Calculated properties

## Y3Au2Ge4 (C2/m)
r2SCAN results
formation energy relative to the convex hull: 23 meV per atom
E_coh: 4.68 eV per atom
total DOS at the Fermi energy: 0.40 per eV per atom
bare linear specific-heat coefficient γb: 8.55 mJ/(mol K²)
density: 8.23 g/cm^3
spin-orbit-corrected formation energy per atom: -0.837 eV per atom

## BaFeB (P4/nmm)
r²SCAN+rVV10 results
formation energy relative to the convex hull: 193 meV per atom
E_coh: 4.52 eV per atom
total DOS at the Fermi energy: 0.61 per eV per atom
bare linear specific-heat coefficient γb: 4.35 mJ/(mol K²)
density: 5.11 g/cm^3

## La10Ge3Se7 (C2/m)
r²SCAN+rVV10 results
formation energy relative to the convex hull: 0.0 meV per atom
E_coh: 5.64 eV per atom
total DOS at the Fermi energy: 0.38 per eV per atom
bare linear specific-heat coefficient γb: 18.0 mJ/(mol K²)
density: 6.19 g/cm^3

## YNiSi3 (I4mm)
r2SCAN results
formation energy relative to the convex hull: 98 meV per atom
E_coh: 5.17 eV per atom
total DOS at the Fermi energy: 0.25 per eV per atom
bare linear specific-heat coefficient γb: 2.90 mJ/(mol K²)
density: 4.91 g/cm^3

## Y3Mg3Au2Ga (P-62m)
r2SCAN results
formation energy relative to the convex hull: 46 meV per atom
E_coh: 3.67 eV per atom
total DOS at the Fermi energy: 0.66 per eV per atom
bare linear specific-heat coefficient γb: 14.13 mJ/(mol K²)
density: 6.53 g/cm^3
spin-orbit-corrected formation energy per atom: -0.677 eV per atom

## Sr3CaCoO6 (R-3c)
r²SCAN+U results
heat capacity at constant volume (50 K): 32 J/(mol K)
heat capacity at constant volume (100 K): 97 J/(mol K)
heat capacity at constant volume (200 K): 186 J/(mol K)
heat capacity at constant volume (298 K): 226 J/(mol K)
heat capacity at constant volume (600 K): 261 J/(mol K)
heat capacity at constant volume (1000 K): 270 J/(mol K)

## antiperovskite Ni3ZnC
PBEsol+DMFT results
electronic specific heat coefficient: 12.370 mJ/(mol K²)

## non-crystalline C-Si (20 at.% Si, balance C, 2.629 g/cm3)
r²SCAN+rVV10 results
remark: a learned potential made the glass
phonon contribution to the entropy at 300 K: 0.932 k_B per atom
zero point energy EZP: 138 meV per atom

## Na2AgMnCl6 (P1)
r²SCAN+U results
formation energy relative to the convex hull: 13 meV per atom
total DOS at the Fermi energy: 0.14 per eV per atom
bare linear specific-heat coefficient γb: 3.2 mJ/(mol K²)
density: 3.01 g/cm^3

## Fe14ZnGa (Cmmm)
r2SCAN results
formation energy relative to the convex hull: 15 meV per atom
E_coh: 4.37 eV per atom
total DOS at the Fermi energy: 0.49 per eV per atom
bare linear specific-heat coefficient γb: 18.6 mJ/(mol K²)
density: 7.98 g/cm^3

## non-crystalline Ge0.36Te0.14S0.5
r²SCAN+rVV10 results
remark: a learned potential made the glass
phonon contribution to the entropy at 300 K: 4.13 k_B per atom
zero point energy EZP: 36.8 meV per atom

## chalcopyrite magnesium silicon arsenide (MgSiAs2), element: Mg
r²SCAN+rVV10, harmonic results
upper-to-lower edge frequency ratio of the lowest phonon band gap (r2SCAN, 1 if no gap): 1.16
zero-point energy EZP from r2SCAN phonons: 42.8 meV per atom
DFT (r2SCAN) vibrational entropy at T = 298 K: 112.8 J/(mol K)
magnesium phonon band centre ωav (r2SCAN): 243 cm-1
Mg-sublattice mean force constant at the r2SCAN level: 95 N/m
r2SCAN rms vibrational amplitude of Mg per Cartesian direction at 0 K: 0.0607 Å

## W4BeB3 (Pmm2)
r2SCAN results
formation energy relative to the convex hull: 9 meV per atom
E_coh: 7.15 eV per atom
total DOS at the Fermi energy: 0.36 per eV per atom
bare linear specific-heat coefficient γb: 6.72 mJ/(mol K²)
density: 15.27 g/cm^3
spin-orbit-corrected formation energy per atom: -0.350 eV per atom

## CsScGeS3 (P21/m)
r²SCAN+rVV10 results
heat capacity at constant volume (50 K): 43.8 J/(mol K)
heat capacity at constant volume (100 K): 88.2 J/(mol K)
heat capacity at constant volume (200 K): 126.6 J/(mol K)
heat capacity at constant volume (298 K): 138.6 J/(mol K)
heat capacity at constant volume (600 K): 146.4 J/(mol K)
heat capacity at constant volume (1000 K): 148.8 J/(mol K)

## V2Mn3Al (Cmmm)
r2SCAN results
formation energy relative to the convex hull: 3 meV per atom
E_coh: 4.08 eV per atom
total DOS at the Fermi energy: 0.31 per eV per atom
bare linear specific-heat coefficient γb: 4.44 mJ/(mol K²)
density: 5.94 g/cm^3

## pure-silica chabazite (SiO2) (R-3m)
r2SCAN results
entropy of lattice vibrations at 50 K: 4.5 J/(mol K)
entropy of lattice vibrations at 100 K: 12.6 J/(mol K)
entropy of lattice vibrations at 200 K: 29.4 J/(mol K)
entropy of lattice vibrations at 298 K: 45.0 J/(mol K)
entropy of lattice vibrations at 600 K: 82.5 J/(mol K)
entropy of lattice vibrations at 1000 K: 116.1 J/(mol K)
experiment: SiO2 (alpha quartz, P3121): standard entropy 41.46 J/(mol K) (single crystal, 298.15 K)

## TiPtSi (Pnma)
PET-OMAD-S (machine-learned potential) results
lowest optical-branch frequency at the BZ center (negative for an imaginary mode): 78.79 cm-1
linear CTE α_avg (300 K): 8.732 ppm/K
overall Grueneisen parameter (T = 300 K): 1.933
Cp at 300 K: 67.53 J/(mol K)
entropy S at T = 298.15 K: 82.29 J/(mol K)

## WMoN (P4/nmm)
PBEsol+DMFT results
electronic specific heat coefficient: 2.970 mJ/(mol K²)

## NiCu3Ga2 (C2/m)
r2SCAN results
formation energy relative to the convex hull: 100 meV per atom
E_coh: 3.78 eV per atom
total DOS at the Fermi energy: 0.32 per eV per atom
bare linear specific-heat coefficient γb: 4.56 mJ/(mol K²)
density: 8.74 g/cm^3

## Sr2Cu4AlSi (P-3m1)
r2SCAN results
formation energy relative to the convex hull: 8 meV per atom
E_coh: 3.71 eV per atom
total DOS at the Fermi energy: 0.34 per eV per atom
bare linear specific-heat coefficient γb: 6.32 mJ/(mol K²)
density: 4.95 g/cm^3

## Rb2Gd4Cu4S9 (C2/m)
r2SCAN results
heat capacity at constant volume (50 K): 162 J/(mol K)
heat capacity at constant volume (100 K): 304 J/(mol K)
heat capacity at constant volume (200 K): 414 J/(mol K)
heat capacity at constant volume (298 K): 445 J/(mol K)
heat capacity at constant volume (600 K): 466 J/(mol K)
heat capacity at constant volume (1000 K): 471 J/(mol K)

## LaYCo2Ge4 (Amm2)
r2SCAN results
formation energy relative to the convex hull: 12 meV per atom
E_coh: 4.76 eV per atom
total DOS at the Fermi energy: 0.42 per eV per atom
bare linear specific-heat coefficient γb: 7.92 mJ/(mol K²)
density: 7.16 g/cm^3

## RhPt2Ga2 (P-3m1)
PBEsol+DMFT results
electronic specific heat coefficient: 2.545 mJ/(mol K²)

## Cr4Zn2CN (P-3m1)
r2SCAN results
formation energy relative to the convex hull: 92 meV per atom
E_coh: 3.83 eV per atom
total DOS at the Fermi energy: 0.48 per eV per atom
bare linear specific-heat coefficient γb: 8.96 mJ/(mol K²)
density: 6.58 g/cm^3

## Ho2Cu2In (P4/mbm)
r2SCAN results
heat capacity at constant volume (50 K): 61.0 J/(mol K)
heat capacity at constant volume (100 K): 101.0 J/(mol K)
heat capacity at constant volume (200 K): 118.0 J/(mol K)
heat capacity at constant volume (298 K): 121.5 J/(mol K)
heat capacity at constant volume (600 K): 124.0 J/(mol K)
heat capacity at constant volume (1000 K): 124.5 J/(mol K)

## Ti2Nb5Mo (I4/mmm)
r2SCAN results
formation energy relative to the convex hull: 48 meV per atom
E_coh: 5.88 eV per atom
total DOS at the Fermi energy: 1.39 per eV per atom
bare linear specific-heat coefficient γb: 26.16 mJ/(mol K²)
density: 7.80 g/cm^3

## BaZnBi2 (P4/nmm)
r²SCAN+rVV10 results
formation energy relative to the convex hull: 3 meV per atom
E_coh: 2.87 eV per atom
total DOS at the Fermi energy: 0.15 per eV per atom
bare linear specific-heat coefficient γb: 1.40 mJ/(mol K²)
density: 8.14 g/cm^3
spin-orbit-corrected formation energy per atom: -0.613 eV per atom
experiment: BaZnBi2 (I4/mmm): Sommerfeld coefficient 0.48 mJ/(mol K²) (at a low temperature, from the heat capacity, on a single crystal); BaZnBi2 (SrZnBi2 type, I4/mmm): density 7.98 g/cm³ (single crystal, X-ray density, X-ray diffraction)

## LiAg2Ge (Fm-3m)
PET-OMAD-S (machine-learned potential) results
lowest optical-branch frequency at the BZ center (negative for an imaginary mode): 90.43 cm-1
linear CTE α_avg (300 K): 25.68 ppm/K
overall Grueneisen parameter (T = 300 K): 2.389
Cp at 300 K: 98.76 J/(mol K)
entropy S at T = 298.15 K: 158.60 J/(mol K)

## amorphous As40Se40Te20
r²SCAN+rVV10 results
remark: a learned potential made the glass
phonon contribution to the entropy at 300 K: 5.24 k_B per atom
zero point energy EZP: 24.2 meV per atom

## PdNi4(110) (I4/m), 8.0 Å film
PBEsol+DMFT results
electronic specific heat coefficient: 129.75 mJ/(mol K²)

## Nb2PtSe2S4 (C2/m)
r²SCAN+rVV10 results
formation energy relative to the convex hull: 38 meV per atom
E_coh: 5.08 eV per atom
total DOS at the Fermi energy: 0.13 per eV per atom
bare linear specific-heat coefficient γb: 2.70 mJ/(mol K²)
density: 6.07 g/cm^3
spin-orbit-corrected formation energy per atom: -0.922 eV per atom

## La3YIn2 (Pmc21)
r2SCAN results
formation energy relative to the convex hull: 22 meV per atom
E_coh: 3.93 eV per atom
total DOS at the Fermi energy: 0.91 per eV per atom
bare linear specific-heat coefficient γb: 12.84 mJ/(mol K²)
density: 6.39 g/cm^3